First-principles data

r2SCAN run on Sc2AgAl3 [P-6m2] finished: incompressibility = 90 GPa
r2SCAN+U run on ScV2O6 [Cm] finished: incompressibility = 139 GPa
r2SCAN run on Rb2CrH5 [P4/mmm] finished: incompressibility = 20 GPa
r2SCAN run on Hf2Ti3In2 [C2/m] finished: incompressibility = 101 GPa
r2SCAN run on Ti2NiSi2 [C2/m] finished: incompressibility = 171 GPa
r2SCAN run on arsenopyrite (iron sulfarsenide) finished: incompressibility = 152 GPa [measured: bulk modulus = 123 GPa (powder, synchrotron X-ray diffraction in a diamond anvil cell to 28.2 GPa)]
r2SCAN+rVV10 run on Cu2HgSiTe2S2 [C2] finished: incompressibility = 67 GPa
r2SCAN+D4 run on Sc2CHF [P3m1] finished: incompressibility = 127 GPa
PBEsol run on Bi2O2Se [I4/mmm] finished: incompressibility = 88 GPa
r2SCAN+rVV10 run on Cd3SeS2 [Cmc21] finished: incompressibility = 60 GPa
r2SCAN+D4 run on GeSeS [P21/c] finished: incompressibility = 14 GPa
r2SCAN+rVV10 run on Ba2SrAs [R3m] finished: incompressibility = 13 GPa
r2SCAN+rVV10 run on ZnSc2Se4 spinel finished: incompressibility = 71 GPa
PBEsol run on CaZnGa3 [I-4m2] finished: incompressibility = 64 GPa
optB86b-vdW run on cobalt disulphide [Pa-3] finished: incompressibility = 118 GPa [measured: bulk modulus = 94 GPa (X-ray diffraction in a diamond anvil cell)]
r2SCAN run on RuZn16Sn15As24N8 [P1] finished: incompressibility = 76 GPa
r2SCAN run on SrAu8Bi3 [R3m] finished: incompressibility = 94 GPa
r2SCAN run on Hf2Ni3PdAl2 [P3m1] finished: incompressibility = 167 GPa
PET-OMat-S (machine-learned potential) run on Zn6S2Se3Te [P3m1] finished: incompressibility = 56 GPa
r2SCAN+rVV10 run on AgPdSbSe3 [P212121] finished: incompressibility = 37 GPa
r2SCAN run on TiW [Pmmn] finished: incompressibility = 193 GPa
r2SCAN run on CaPtF6 [P-31c] finished: incompressibility = 24 GPa
r2SCAN run on calcium hafnium oxide [Imma] finished: incompressibility = 175 GPa
r2SCAN run on LaGa2Al2 [P4/nmm] finished: incompressibility = 74 GPa